How well do first-principles methods describe hexagonal LaBr3 (P63/m)?

Lattice constant c. Calculations give 4.51 Å with r2SCAN, 4.508 Å with r2SCANh, 4.504 Å with optB86b-vdW, 4.456 Å with AM05, 4.501 Å with PBE0, 4.501 Å with HSE06, 4.45 Å with PBEsol, 4.513 Å with r2SCAN+D3, 4.504 Å with MS2, 4.635 Å with vdW-DF2, 4.582 Å with LAK, 4.498 Å with vdW-DF3-opt2, 4.498 Å with PBE and 4.418 Å with LDA. Measurements give 4.522 Å, 4.51 Å (Y(OH)3 type) and 4.512 Å.

Heat capacity at 300 K. Calculations give 99.56 J/(K mol LaBr3) with PBEsol. Experiment gives 24.429 cal/(mol K) (heat capacity, 298 K).

Lattice constant a. Calculations give 8.043 Å with revTPSS, 8.013 Å with rVV10, 7.976 Å with r2SCAN+D3, 7.923 Å with PBEsol, 7.793 Å with LDA, 7.912 Å with vdW-DF3-opt2, 8.07 Å with PBE0, 7.964 Å with r2SCAN+rVV10, 7.931 Å with PBE+D3, 8.072 Å with r2SCAN, 8.142 Å with PBE, 8.012 Å with AM05, 8.479 Å with revPBE and 8.078 Å with HSE06. Measurements give 7.971 Å.